Computed values

Task: estimate the r2SCAN+rVV10 result for Ba₂BiSb₂ (space group C2/m, No. 12).
Answer: atomic volume 37 Å³/atom
When Ba2BiSb2 (Immm) is measured, the volume is 36.55 Å³/atom (293 K, diffraction).

Task: estimate the r2SCAN+D3(BJ) result for a 2D sheet of ZrSSe (space group P3m1, No. 156) (3 layers thick).
Answer: average electron effective mass 0.49 m_0

Q: What does r²SCAN give for ZrIn₂ (space group I4₁/amd, No. 141)?
A: The calculated band gap Eg is 0.0 eV.

Task: estimate the HSE06+D3 result for YI₃ (space group R3̄, No. 148).
Answer: atomic volume 40 Å³/atom
Experimentally, it has a volume of 42.23 Å³/atom (293 K, diffraction).

Task: estimate the r²SCAN result for CeCo₁₂B₆ (space group R3̄m, No. 166).
Answer: bulk modulus 222 GPa

Task: estimate the r2SCAN+rVV10 result for K₂Ag₂BH₄ (space group R3m, No. 160).
Answer: ρ_calc 3.26 g/cm^3, signed distance to the hull of all other phases (positive above) 77 meV atom⁻¹, cohesive energy per atom 2.88 eV per atom and density of states at the Fermi level 0.06 per eV per atom

Q: What does optB86b-vdW give for TlSn₂Se₂Cl (space group Pmn2₁, No. 31)?
A: The net spin moment is 0.0 μB per atom.

Q: What does PBEsol give for KGeF₃ (space group R3c, No. 161)?
A: The atomic volume is 19 Å³/atom.

Task: estimate the PBE result for wurtzite CdS (space group P63mc) (remark: without LO-TO splitting).
Answer: highest-frequency Γ mode without LO–TO splitting 280 1/cm
Experimentally, CdS (F-43m) has a highest zone-centre phonon of 246 cm⁻¹ (film, 4.1 nm, 100 K, in situ resonant Raman).

Q: What does PBEsol give for PtCu3 (space group Pm-3m)?
A: The calculated band gap Eg is 0.0 eV.
When it is measured, the band gap is 0 eV (ordered L1_2, metallic, no gap).

Task: estimate the r²SCAN result for ThPa₄P₅ (space group I4/m, No. 87).
Answer: net spin moment 0.0 μB per atom

Q: What does HSE06 give for Li₂MnO₂ (space group I2₁2₁2₁, No. 24)?
A: The atomic volume is 10 Å³/atom.
As measured, Li2MnO2 (P-3m1) has a volume of 9.38 Å³/atom (diffraction).

Task: estimate the PBE result for C11b TaNi₂.
Answer: net spin moment 0.0 μB per atom

Q: What does r²SCAN give for LiCa2Pd2 (space group Immm)?
A: The net spin moment is 0.0 μB per atom.

Task: estimate the r2SCAN+U result for FeF₄ (space group P2₁/c, No. 14).
Answer: magnetization 0.00 T and lowest energy among non-FM spin configurations, referenced to FM -15 meV per magnetic atom

Q: What does PBEsol with the coupling to phonons give for LaAuGa (space group I41md)?
A: The linear specific heat coefficient is 20.20 mJ/(mol K²).

Task: estimate the PBE result for Rb₂FeF₆ (space group I4/mmm, No. 139).
Answer: ρ_calc 3.38 g/cm^3 and cohesive energy per atom 3.94 eV per atom

Q: What does r2SCAN+rVV10 give for CsHgCl₃ (space group P4/mbm, No. 127)?
A: The electron density-of-states effective mass is 0.68 m_0, the lightest principal electron mass is 0.53 m_0, the electron effective mass in the heaviest direction is 0.66 m_0, the splitting between the lowest and next conduction bands at the conduction band minimum is 3.84 eV, the hole density-of-states effective mass is 0.93 m_0 and the mh* along the lightest direction is 0.63 m_0.

Q: What does PBE0 give for rhabdophane-type LaPO₄?
A: The calculated band gap Eg is 7.9 eV.
In experiments on LaPO4 (P21/c), the band gap is 8.7 eV.

Q: What does r2SCAN+rVV10 give for Li₃H₂ (space group P3̄m1, No. 164)?
A: The net spin moment is 0.0 μB per atom.

Task: estimate the r²SCAN result for KScSiO₄ (space group I4̄, No. 82).
Answer: net spin moment 0.0 μB per atom

Q: What does PBE give for ordered K₀.₅Na₀.₅NiF₃ (space group Fm3̄m, No. 225)?
A: The atomic volume is 13 Å³/atom.

Task: estimate the r²SCAN result for ordered Sr₀.₅Ca₀.₅SiN₂ (space group I4̄, No. 82).
Answer: ρ_calc 3.96 g/cm^3 and cohesive energy per atom 5.41 eV per atom

Q: What does r²SCAN give for MgAgSb (space group Cmcm, No. 63)?
A: The ρ_calc is 6.15 g/cm^3, the signed distance to the hull of all other phases (positive above) is 93 meV atom⁻¹, the cohesive energy per atom is 2.57 eV per atom and the density of states at the Fermi level is 0.36 per eV per atom.

Task: estimate the PBE result for Li₂SiF₆ (space group P4₂/mnm, No. 136).
Answer: ρ_calc 2.85 g/cm^3, signed distance to the hull of all other phases (positive above) 7 meV atom⁻¹ and cohesive energy per atom 4.75 eV per atom
Experimentally, Li2SiF6 (hexagonal, P321) has a density of 2.8 g/cm³.

Q: What does PET-OMat-S (machine-learned potential) give for LiH (space group Fm3̄m, No. 225)?
A: The formation energy from the elements is -0.4 eV per atom.
In the lab, it shows a formation enthalpy of -21.61 kcal/mol, or -0.4686 eV/atom (rock-salt, 298 K).

Q: What does r²SCAN give for MoO₃ (space group P31c, No. 159)?
A: The maximum electromechanical coupling coefficient k_t² is 59.7 %, the maximum longitudinal piezoelectric strain coefficient is 56.2 pC/N, the largest e33 over all crystal orientations is 2.57 C/m², the largest transverse piezoelectric stress coefficient e31,f of a film clamped in plane is 3.56 C/m², the g33,max is 237.0 mV m/N and the maximum piezoelectric energy-harvesting FOM (e31,f)²/(ε_0ε_r) is 58.6 GPa.

Q: What does PBE give for NaCl-type LaTe?
A: The DOS within ~0.2 eV of EF is 0.726 states/eV per atom, the Fermi-surface average of vF is 6.165 10⁵ m/s, the direction-averaged Drude plasma frequency is 4.788 eV and the orientationally averaged ρλ figure of merit is 14.13 10⁻¹⁶ Ω m².

Q: What does r2SCAN+rVV10 give for Sr₂NbO₄ (space group P4/mmm, No. 123) (wavelength: 633, thickness: 10)?
A: The lowest principal plasma energy is 0.30 eV, the plasma frequency anisotropy ωp,mid/ωp,max along the principal axes is 1, the photon-energy span of the optically clear window above the lowest-lying plasmon mode is 2.42 eV, the 633 nm reflectivity is 34 %, the −ε′/ε″ (633 nm) is 0.00 and the L* colour parameter is 25.

Q: What does r²SCAN give for CsNaZrO₃ (space group I4mm, No. 107)?
A: The net spin moment is 0.0 μB per atom.

Task: estimate the r²SCAN result for ScTeCl (space group Cmcm).
Answer: average electron effective mass 0.94 m_0

Q: What does r²SCAN give for ZrPd₃Zn₂H (space group P4/mmm, No. 123)?
A: The ρ_calc is 9.58 g/cm^3, the signed distance to the hull of all other phases (positive above) is 92 meV atom⁻¹, the cohesive energy per atom is 3.89 eV per atom and the density of states at the Fermi level is 0.39 per eV per atom.